Computed values

r²SCAN run on LaMg3Ir (No. 11) finished: C46 = 7.7 GPa
r²SCAN run on Nb12PtAu3 (No. 47) finished: minimum Nb–Nb interatomic distance = 2.53 Å, distance between the nearest niobium and platinum atoms = 2.89 Å, distance between the nearest niobium and gold atoms = 2.91 Å
GGA-PBEsol run on SbO2 (C2/c), on the lattice of BiO2 finished: theoretical direct band gap = 1.659 eV [experiment: unstrained SbO2 (Pna21): band gap 3.26 eV (powder, UV-vis absorption at room temperature)]
r²SCAN run on Sc3AlO (Pm-3m), spin-orbit: if heavy finished: ρ(300 K) for 8 nm × 8 nm wire (r2SCAN, SOC-corrected where applicable) = 50.1 μΩ-cm